Simulation summary

Compound; Space group; System; Method; Result; measured
RbKPo; I-4m2; -; r2SCAN+D3(BJ)-ATM; εs 5.7; -
Na2PuSe2S; C2/m; -; r²SCAN; "mean Bader effective charge QB of Na 0.86 e; mean Bader effective charge QB of Pu 1.89 e; mean Bader effective charge QB of Se -1.18 e; mean Bader effective charge QB of S -1.27 e"; -
zirconium titanium silicide ZrTiSi4; No. 38; -; DFT-LDA; near-Fermi-level density of states (DOS, window half-width ≈ 0.2 eV) 0.240 states/eV per atom; -
copper aluminum bromide CuAlBr4; No. 82; -; GGA-PBEsol; "Voigt–Reuss–Hill shear modulus 6.97 GPa; E_VRH 16.67 GPa; single-crystal elastic constant C11 14.72 GPa; single-crystal elastic constant C12 1.78 GPa; single-crystal elastic constant C13 9.07 GPa"; -
tetragonal CHN; -; at 6 GPa; r2SCAN+D3(BJ); mean atomic volume 9.3 Å3/atom; -
Ag2SrAsS4; No. 23; -; r²SCAN; "absolute value of the nuclear quadrupole coupling constant of sulfur 23.0 MHz; highest-frequency S NQR line 12.1 MHz"; -
MgCd4ZnS6; P3m1; -; PET-MAD-S 1.6 (machine-learned potential); "wavenumber of the lowest-lying optical phonon at the Brillouin zone centre (negative if imaginary) 27.54 1/cm; average lattice thermal conductivity at 300 K 7.335 W/mK; lattice thermal conductivity perpendicular to the c axis at 300 K 7.771 W/mK; lattice thermal conductivity κL along c at 300 K 6.463 W/mK; average lattice thermal conductivity of the isotopically pure crystal at 300 K 7.585 W/mK"; -
silver bismuth oxide Ag3BiO3; No. 80; Co on the Bi site (CoBi), site 8b at 0.1 0.78 0.63; DD-RSH-CAM; "(0/−) acceptor level above the valence band 1.30 eV; (0/−) acceptor level below the conduction band 1.68 eV; (−/4−) transition level above the valence band 2.74 eV; (−/4−) transition level below the conduction band 0.23 eV"; -
Sc2CO; No. 166; -; r²SCAN; "real part of the relative permittivity at 633 nm 8.9; imaginary part of the dielectric function at 633 nm 7.5"; -
rubidium sodium copper bromide Rb2NaCuBr5; No. 36; -; r2SCAN+U+rVV10; "occupation n_4p per Rb atom 6.0; centre of gravity of the occupied Rb 4p states with respect to the top of the valence band -8.99 eV; occupation n_3d per Cu atom 9.5; centre of gravity of the occupied Cu 3d states with respect to the top of the valence band -3.57 eV; occupation n_4p per Br atom 5.6; centre of gravity of the occupied Br 4p states with respect to the top of the valence band -1.19 eV"; -
TiBaTeO6; No. 163; -; r²SCAN; highest-frequency O NQR line 1.68 MHz; -
silver rhodium fluoride AgRhF7; No. 62; -; r²SCAN; "principal component of the electric field gradient at the silver site 16.4 ×10²¹ V/m²; electric field gradient asymmetry η at the silver nucleus 0.01; principal component of the electric field gradient at the rhodium site 18.0 ×10²¹ V/m²; electric field gradient asymmetry η at the rhodium nucleus 0.03"; -
Mg9ZnGa2; P4/mmm; -; r²SCAN; product of resistivity and electron mean free path along the least favourable axis 11.2 ×10⁻¹⁶ Ω m²; -
Hf-Ir-In compound Hf6IrIn2; No. 189; -; r²SCAN; mean atomic volume 21.4 Å3/atom; -
copper oxide Cu2O3; No. 43; -; HSE; theoretical band gap Eg 1.54 eV; -
Sr3CdS4; Pmmm; -; r²SCAN; "shear modulus 31 GPa; elastic modulus (E) 79 GPa"; -
CrB-type MoB; -; -; HISS; wavenumber of the lowest-lying optical phonon at the Brillouin zone centre (negative if imaginary) 213.4 1/cm; -
monoclinic Cu2GeS3; -; +1% biaxial strain in the (010) plane; PET-OMat-S (machine-learned potential); wavenumber of the lowest-lying optical phonon at the Brillouin zone centre (negative if imaginary) 59.56 1/cm; -
silver zirconium fluoride Ag6ZrF12; No. 148; -; r²SCAN; "phonon band center 179 1/cm; Debye temperature θD from the average phonon frequency 343 K; width of the widest forbidden frequency range between phonon bands 96 1/cm; zero-point vibrational energy 33.3 meV atom⁻¹; cV(298 K) 0.450 J/(g K)"; -
Fr2PSe5; No. 2; -; r2SCAN+rVV10; "energy above the hull (EAH) 1 meV atom⁻¹; calculated density 5.06 g/cc; ΔEf with SOC -0.751 eV/atom"; -
NdCdTl; P63/mmc; -; r²SCAN; "position of the reflectivity dip 460 nm; R_min at the reflectivity dip 50 %"; -
Rb3O4F; No. 71; -; r²SCAN; "m*_DOS (electrons) 4.7 m_e; conduction band effective density of states Nc at 300 K 2.5e+20 per cm³; E(next same-spin CB) − E(lowest CB) 0.03 eV; ΔE from CBM to opposite-spin CBM 3.41 eV; effective hole mass 8.9 m_e; mdh* 5.8 m_e"; -
4H-SiC; -; at 5 GPa; Tersoff (force field); mean atomic volume 10.1 Å3/atom; SiC (24-layer polytype, R3m) at ambient pressure: volume 10.37 Å³/atom (diffraction)
Nd-Pd-Sn compound Nd3Pd5Sn5; No. 12; (100) facet; RPBE; "adsorption energy of atomic carbon at the GGA-RPBE level 3.066 eV; E_ads of CH3 (RPBE) 0.85 eV; C adsorption energy minus CH3 adsorption energy (RPBE) 2.22 eV"; -